Calculated properties

According to r2SCAN, tetragonal BaRhPdIn₂ (space group P4/nmm, #129) has a NN Rh–In separation of 2.69 Å, a NN Pd–In separation of 2.73 Å and a NN Ba–Pd separation of 3.47 Å.
At the r2SCAN level, Sc2CuIn (space group Fm-3m) shows an interband imaginary permittivity ε″ at 3 eV of 9.8 and an interband imaginary permittivity ε″ at 5 eV of 7.8.
At the PBEsol level, Mo2AsS2 (space group P21/m) shows a lowest Γ-point phonon frequency excluding acoustic modes (imaginary reported as negative) of 110.5 1/cm.
According to r2SCAN+rVV10 with HSE06 band edges, Cmcm ZrSi2(010) on P21/c SrNb2O6(010) (remark: this method failed a lab check: a barrier's change between two metals on one substrate) has an electron injection barrier of 0.27 eV and a hole injection barrier of 4.24 eV.
At the r2SCAN+rVV10 level, triclinic C₁₂H₃₀N₂O₁₄ (space group P1̄, #2) shows a Pugh ratio (K/G) of 2.29, a P-wave velocity V_P of 3.59 km/s, a transverse sound velocity of 1.89 km/s, an average sound velocity of 2.11 km/s, a Debye characteristic temperature of 313 K and an amorphous limit of the lattice thermal conductivity of 1.0 W/(m K).
According to PBEsol, a (100) thin film of Co₂PtNi₃Al₆ (~12 Å thick ({102} of the parent tetragonal lattice), outermost Co replaced by Cu) has a net magnetization of 0.03 μ_B/atom.
According to r2SCAN+rVV10, hexagonal Sc₂CrCo₃(112̄2) (space group P6₃/mmc, #194) has a work function Φ of 3.99 eV.
At the r2SCAN level, orthorhombic Y₂NiAg₃ (space group Pmm2, #25) shows an average net Bader charge per Y atom of 1.67 e, an average net Bader charge per Ni atom of -0.86 e and an average net Bader charge per Ag atom of -0.83 e.
At the r2SCAN and HSE06 level, monoclinic Sr₂Cu(BO₃)₂ (space group P2₁/c, #14) shows a centre of the most intense infrared absorption band of 1177 1/cm, an intensity of the strongest infrared line of 2251 km/mol, a total integrated IR intensity of 7269 km/mol and a highest polar LO phonon frequency of 1395 1/cm.
According to r2SCAN+rVV10, orthorhombic CdSiN₂ (space group Pna2₁, #33) has a density ρ of 5.94 g/cc, an energy relative to the most stable decomposition products of -3 meV/atom and an atomisation energy per atom of 4.73 eV per atom.
At the r2SCAN level, Sc2S2Te (space group Immm) (+1.5% biaxial strain in the (100) plane) shows a strain energy E_s of 4.043 meV/atom and a ⟨σ_∥⟩ (tension positive) of 1.768 GPa.
At the r2SCAN+U level, orthorhombic Y₂FePuO₈ (space group Cmmm, #65) shows an electron effective mass along c of 15 m₀.
At the r2SCAN level, orthorhombic Ba₂Fe₄AsP₃ (space group Amm2, #38) (remark: metallic, and in good metals electrons carry most of the heat) shows a Pugh ratio (K/G) of 1.47, a P-wave velocity V_P of 4.65 km/s, a transverse sound velocity of 2.77 km/s, an average sound velocity of 3.07 km/s, a Debye characteristic temperature of 337 K and an amorphous limit of the lattice thermal conductivity of 0.77 W/(m K).
At the HSE06 level, cubic WMo₂ (space group Fd3̄m, #227) shows a lowest Γ-point phonon frequency excluding acoustic modes (imaginary reported as negative) of -30.31 1/cm.
At the r2SCAN with HSE06 band edges level, Li vacancy in LiGeBO4 (space group I-4) (remark: further charges may be stable) shows an unpaired electron count at charge 0 of 1 and an unpaired electron count at charge -1 of 0.00.
At the HSE06 + spin-orbit coupling level, electrons in AgMg2InTe4 (space group I-42m) shows an absolute Seebeck coefficient S(T = 300 K) at doping level N = 1e+18 cm⁻³ of -262 μV K⁻¹, an absolute Seebeck coefficient S(T = 300 K) at doping level N = 1e+19 cm⁻³ of -100 μV K⁻¹ and an absolute Seebeck coefficient S(T = 300 K) at doping level N = 1e+20 cm⁻³ of -57 μV K⁻¹.
At the r2SCAN level, tetragonal La₅InS₈ (space group I4̄, #82) shows an elastic shear modulus of 29.3 GPa, an E of 76.6 GPa, a Poisson's ratio of 0.31, a density ρ of 5.16 g/cc, a bulk modulus (K) of 66.1 GPa and a universal anisotropy index A^U of 0.82.
According to r2SCAN, tetragonal Li₂GeMoN₄ (space group I4̄, #82) has an energy separation ΔE to the next valence band of 0.04 eV.
At the r2SCAN level, Nb at the Si position in melt-quenched amorphous Si₀.₄N₀.₄O₀.₂ (site-averaged, E_F at the VBM, referenced to bcc Nb and elemental Si) (remark: the same calculation in HSE06 failed its lab check in oxides; a learned potential made the glass) shows a ΔE_f (charge state +1) of 0.29 eV, a ΔE_f (charge state 0) of 1.65 eV and a ΔE_f (charge state -1) of 3.93 eV.
According to r2SCAN with HSE06 band edges, a Zn antisite on the Mg site in cubic Mg₃ZnO₄ (space group Pm3̄m, #221) (at the defect's most favorable μ limit) has a defect formation energy E^f for a mid-gap Fermi level of 0.29 eV.
According to rev-vdW-DF2, 3R-MoSe₂ (-0.75% [112̄0] uniaxial strain) (remark: without LO-TO splitting) has a highest Γ-point phonon frequency of 342 1/cm. Experimentally, MoSe2 (bilayer, P63/mmc) has a highest zone-centre phonon of 354 cm⁻¹ (few layers, 2 layers, 4 K, near-resonant Raman).
According to MEAM (force field), tetragonal Pt₄Cu (space group I4/m, #87) has a Hill shear modulus of 55.23 GPa, a VRH Young's modulus of 154.2 GPa, a C11 of 309.9 GPa, a C12 of 211.5 GPa, a C13 of 223.9 GPa and a C33 of 293.4 GPa.
According to r2SCAN, Hf2TiRu (space group P4/mmm) has an average volume per atom of 18.3 Å^3/atom.
At the r2SCAN level, Ni4Au2Sn7 (space group C2/m) shows an average volume per atom of 19.3 Å^3/atom.